1. Nb₂Mn (space group I4/mcm): PBEsol+DMFT Sommerfeld parameter γ 14.445 mJ/(mol K²)
2. V₃Ga₄ (space group P4/nmm): DFT (r2SCAN) formation energy relative to the convex hull 44 meV per atom, E_coh 3.88 eV/atom, electronic density of states at the Fermi level N(E_F) 0.33 per eV per atom, bare electronic specific heat coefficient γ 5.53 mJ/(mol K²), density ρ 6.89 g cm⁻³
3. MoIr₅ (space group Cmmm), under an applied pressure of 4 GPa: PBEsol+DMFT Sommerfeld parameter γ 10.794 mJ/(mol K²)
4. LiTi4N5 (space group I4/m): r2SCAN, harmonic upper edge divided by lower edge of the lowest-frequency gap in the r2SCAN phonon spectrum (set to 1 without a gap) 1.04, zero-point energy (r2SCAN) 77.3 meV per atom, r2SCAN phonon entropy S_ph(298 K) 138 J/(mol K)
5. amorphous HfO₂-GeO₂-TeO₂ (molar ratio 90:5:5): r2SCAN+rVV10 (remark: a learned potential made the glass) vibrational contribution to the entropy at room temperature 2.44 k_B per atom, energy of zero-point motion 67.9 meV per atom
6. LiBa₂Pd₄Bi₃ (space group P4̄m2): r2SCAN+rVV10 formation energy relative to the convex hull 11 meV per atom, E_coh 3.84 eV/atom, electronic density of states at the Fermi level N(E_F) 0.44 per eV per atom, bare electronic specific heat coefficient γ 10.4 mJ/(mol K²), density ρ 8.91 g cm⁻³, energy of formation including the spin-orbit interaction -0.657 eV/atom
7. BaPd₃Si (space group Imma): DFT (r2SCAN) formation energy relative to the convex hull 13 meV per atom, E_coh 4.51 eV/atom, electronic density of states at the Fermi level N(E_F) 0.42 per eV per atom, bare electronic specific heat coefficient γ 5.00 mJ/(mol K²), density ρ 7.68 g cm⁻³
8. Ag₂Ga₂Te₃S (space group C2): r2SCAN+rVV10 C_v(50 K) 88.8 J/(mol K), C_v(100 K) 144.0 J/(mol K), C_v(200 K) 180.8 J/(mol K), C_v(298 K) 190.4 J/(mol K), C_v(600 K) 196.8 J/(mol K), C_v(1000 K) 198.4 J/(mol K)
9. PtCoNi2Si2 (space group P4mm): PBEsol+DMFT Sommerfeld parameter γ 12.474 mJ/(mol K²)
10. Mg4WO5 (space group I4/m): harmonic phonons (r2SCAN+U, with PBEsol+U's Born charges) harmonic lattice specific heat at T = 298 K at the r²SCAN+U level 192 J/(mol K), volumetric specific heat at 298 K from r2SCAN+U harmonic phonons 3.24 MJ/(m³·K)
11. TaPt₉Zn₂ (space group P4/mmm): DFT (r2SCAN) formation energy relative to the convex hull 1 meV per atom, E_coh 5.72 eV/atom, electronic density of states at the Fermi level N(E_F) 0.67 per eV per atom, bare electronic specific heat coefficient γ 19.0 mJ/(mol K²), density ρ 19.02 g cm⁻³, energy of formation including the spin-orbit interaction -0.526 eV/atom
12. ScNb(PO₄)₂(SO₄) (space group Cc): a learned potential, harmonic, on a structure that the potential relaxed and DFT didn't first phononic band gap edge ratio from a machine-learned interatomic potential (upper/lower, 1 when there is no gap) 1.13, zero-point energy from a machine-learned potential 96.4 meV per atom, vibrational entropy at 298 K by a learned potential 284 J/(mol K)
13. C54-TiSi₂, uniaxial [100] strain of -2.4%: PBEsol+DMFT Sommerfeld parameter γ 2.901 mJ/(mol K²) [observed: TiSi2 (Fddd): Sommerfeld coefficient = 3.36 mJ/(mol K²) (from 1.6 to 22 K, from the heat capacity, on a single crystal)]
14. WC-type MoP: DFT (r2SCAN) C_v(50 K) 3.8 J/(mol K), C_v(100 K) 16.6 J/(mol K), C_v(200 K) 34.8 J/(mol K), C_v(298 K) 42.0 J/(mol K), C_v(600 K) 47.8 J/(mol K), C_v(1000 K) 49.0 J/(mol K)
15. SrZnNi(PO₄)₂ (space group P1̄): r2SCAN+U C_v(50 K) 36 J/(mol K), C_v(100 K) 98 J/(mol K), C_v(200 K) 176 J/(mol K), C_v(298 K) 221 J/(mol K), C_v(600 K) 285 J/(mol K), C_v(1000 K) 308 J/(mol K)
16. LaScNiP2 (space group P63mc): DFT (r2SCAN) formation energy relative to the convex hull 7 meV per atom, E_coh 5.37 eV/atom, electronic density of states at the Fermi level N(E_F) 0.03 per eV per atom, bare electronic specific heat coefficient γ 0.35 mJ/(mol K²), density ρ 5.31 g cm⁻³